Simulation summary

| crystal | space group | case | method | remark | result | experimental value |
|---|---|---|---|---|---|---|
| tin tantalum oxide (SnTa<sub>2</sub>O<sub>6</sub>) | C2/c, no. 15 | native tantalum interstitial | r2SCAN with HSE06 band edges | - | emission width at 300 K (hole capture at charge +4) 0.51 eV | - |
| K2MnS2 | Ibam | - | r2SCAN+rVV10 | - | largest spin moment within a sphere 4.03 μB | ordered moment 2.279 μB (orthorhombic K2MnS2 type, single crystal, for Mn, 4 K, single-crystal neutron diffraction) |
| ruthenium nickel silicide (RuNiSi<sub>2</sub>) | P4mm, no. 99 | - | r²SCAN | - | resistivity times mean free path, ρλ (in the basal plane) 22.76 10⁻¹⁶ Ω m²; resistivity times mean free path, ρλ (along c) 19.66 10⁻¹⁶ Ω m² | - |
| Bi<sub>2</sub>LuO<sub>4</sub>Cl | P4/mmm, no. 123 | - | r²SCAN | - | percent change of axes for 1 percent of volume (a) 0.17; percent change of axes for 1 percent of volume (c) 0.65 | - |
| Sr2Rh4BiAs3 | P-4m2 | - | r²SCAN | - | nearest neighbours (Rh–As) 2.44 Å; nearest neighbours (Rh–Bi) 2.65 Å; nearest neighbours (Sr–Rh) 3.32 Å | - |
| intermetallic CoRu<sub>3</sub> | P-6m2, no. 187 | - | r2SCAN+SOC | - | spin magnetisation 0.39 T | - |
| potassium tantalum sulfide (KTaS<sub>5</sub>) | P2<sub>1</sub>/c, no. 14 | fluorine substituting for sulfur, 4e site at (0.45, 0.08, 0.05), most favorable growth conditions for the defect | r2SCAN with HSE06 band edges | - | formation energy with Fermi level at valence band top (charge +1) 0.09 eV; formation energy with Fermi level at valence band top (charge 0) 1.35 eV; formation energy with Fermi level at valence band top (charge -1) 2.73 eV | - |
| BaCoPd4 | P-6m2 | (11-22) surface | GGA-PBEsol | - | work function 4.0 eV | - |
| barium magnesium zinc bromide (BaMgZn<sub>2</sub>Br<sub>8</sub>) | P-3, no. 147 | - | r2SCAN+rVV10 | - | energy above hull 44 meV/atom; cohesive energy 3.13 eV/atom; density 4.53 g/cm³ | - |
| Nb2Ni3Ru3 | Pmmm | - | r²SCAN | - | interband ε2 (3 eV) 27; interband ε2 (5 eV) 9.4 | - |
| crystalline TaWN2 on amorphous HfO2 | - | - | r²SCAN | a learned potential made the glass; this method failed its lab check | effective work function 4.462 eV | - |
| GeSi<sub>2</sub> | P-3m1, no. 164 | +3% biaxial strain parallel to (0001) | r²SCAN | - | energy relative to the unstrained cell 23.73 meV/atom; mean in-plane stress, positive in tension 5.820 GPa | - |
| Ba<sub>4</sub>O<sub>5</sub>H<sub>2</sub> | P-3m1, no. 164 | - | r²SCAN | - | elongation of the equilibrium shape 1; flatness of the equilibrium shape 3.825; share of the equilibrium shape on its main form of face 65 %; mean surface energy of the equilibrium shape 0.20 J/m²; formation energy of a 5 nm particle -2.311 eV per atom; sphericity of the equilibrium shape 0.65 | - |
| ScRhPt2 | No. 123 | neutral Pt_Sc, 32-atom cell, from the pure elements | PET-OMat-S (machine-learned potential) | - | defect formation energy 3.8 eV | - |
| irarsite (IrAsS) | P2<sub>1</sub>3, no. 198 | - | r2SCAN+rVV10 | - | net moment 0.0 μB/atom | - |
| silver mercury gallium sulfide (AgHg<sub>2</sub>GaS<sub>4</sub>) | I-42m, no. 121 | bands: hse06, direction: fastest, kelvin: 300, field: 100, length: 50 | ensemble Monte Carlo (on r2SCAN's valleys corrected by HSE06) | - | mean velocity of electrons over their first 50 nm at 100 kV/cm 3.11 10⁷ cm/s; electron mobility along the field by Monte Carlo 620 cm²/(V s) | - |
| lanthanum scandium zinc oxide (La<sub>2</sub>ScZnO) | P4/mmm, no. 123 | - | r²SCAN | - | resistivity times mean free path along worst axis 20.0 ×10⁻¹⁶ Ω m²; spin polarisation of current -8 % | - |
| lanthanum manganese iron oxide (La<sub>2</sub>MnFeO<sub>6</sub>) | C2/m, no. 12 | - | r2SCAN+SOC | - | magnetic anisotropy energy 0.23 meV per magnetic atom | - |
| NGO (NdGaO<sub>3</sub>) | Pnma, no. 62 | - | revPBE | - | lattice constant a 5.665 Å; lattice constant b 7.854 Å; lattice constant c 5.499 Å | a = 3.851 Å (perovskite, pseudocubic one-formula cell, on the paper's own axes) |
| lithium thallium scandium chloride (LiTlScCl<sub>5</sub>) | C2/c, no. 15 | - | r2SCAN+rVV10 | - | energy of formation -2.1 eV/atom | - |
| intermetallic In<sub>2</sub>Ga<sub>3</sub>Sn<sub>2</sub> | P-1, no. 2 | - | r²SCAN | - | volume 24 Å³/atom | - |
| Mn2Ni9Ge | P4/mmm | - | r²SCAN | - | plasma frequency 4.74 eV; rms Fermi velocity 4.37 ×10⁵ m/s; resistivity times mean free path 11.5 ×10⁻¹⁶ Ω m²; lowest plasma frequency 4.64 eV; highest plasma frequency 4.79 eV; resistivity times mean free path along best axis 10.9 ×10⁻¹⁶ Ω m² | - |
| HgCsPO<sub>4</sub> | Pnma, no. 62 | - | r²SCAN | - | mean Bader charge (Cs) 0.90 e; mean Bader charge (Hg) 1.12 e; mean Bader charge (P) 3.84 e; mean Bader charge (O) -1.46 e | - |
| K2MgO2 | Ibam | (121) surface | r²SCAN | - | surface energy 0.6 J/m2 | - |
| barium calcium cadmium antimonide (BaCaCdSb<sub>2</sub>) | Cmc2<sub>1</sub>, no. 36 | absolute temperature 600 K | r2SCAN+rVV10 | - | frequency below which heat is carried (50%) 35 cm-1; frequency below which heat is carried (90%) 97 cm-1 | - |
| Mn<sub>2</sub>YSiP | I4mm, no. 107 | - | GGA-PBEsol | - | transverse speed of sound in a polycrystal 3.877 km/s; elastic Debye temperature 526.6 K | - |
| YAsS3 | Ama2 | - | r2SCAN+rVV10 | - | mean Bader basin volume (Y) 15.7 Å³; mean Bader basin volume (As) 21.2 Å³; mean Bader basin volume (S) 32.5 Å³ | - |
| yttrium rhodium germanide (Y<sub>2</sub>RhGe<sub>3</sub>) | Pmm2, no. 25 | - | r²SCAN | - | absorption of a small sphere in water (400 to 700 nm) 17 μm²/μm³; absorption of a small sphere in water (700 to 1350 nm) 5.1 μm²/μm³ | - |
| ZnBa<sub>3</sub>Sb<sub>2</sub>O<sub>9</sub> | P6<sub>3</sub>/mmc, no. 194 | - | r²SCAN | - | field gradient Vzz (Zn) 0.22 ×10²¹ V/m²; field gradient's asymmetry (Zn) 0.00; quadrupole coupling size (Zn) 0.654 MHz; highest NQR line (Zn) 0.196 MHz; field gradient Vzz (Sb) 1.76 ×10²¹ V/m²; field gradient's asymmetry (Sb) 0.00 | - |
| terbium manganese gallium silicide (Tb<sub>3</sub>Mn<sub>3</sub>Ga<sub>2</sub>Si) | P-62m, no. 189 | - | r²SCAN | - | rms displacement at 298 K (Tb, c) 0.079 Å; rms displacement at 298 K (Tb, perpendicular to c) 0.085 Å; rms displacement at 298 K (Mn, c) 0.090 Å; rms displacement at 298 K (Mn, perpendicular to c) 0.088 Å; rms displacement at 298 K (Ga, c) 0.079 Å; rms displacement at 298 K (Ga, perpendicular to c) 0.086 Å | - |
| rock-salt YS | Fm-3m | - | r²SCAN | - | unscreened plasma energy of free electrons 6.89 eV; lowest plasmon 3.06 eV; width of clear window above plasmon 0.00 eV; plasmonic quality −ε1/ε2 at 633 nm 4.7; sunlight absorbed by an opaque piece 20 %; daylight through a 10 nm film 78 % | - |
| chalcopyrite magnesium silicon arsenide | I-42d, no. 122 | - | r²SCAN | - | mean linear thermal expansion at 300 K 5.0 ppm/K; mean linear thermal expansion from 300 to 1000 K 5.8 ppm/K; fully quasi harmonic thermal expansion at 300 K 5.1 ppm/K; mean Gruneisen parameter at 300 K 0.61; thermal pressure at 300 K 0.95 MPa/K; zero point swelling 0.47 % of volume | - |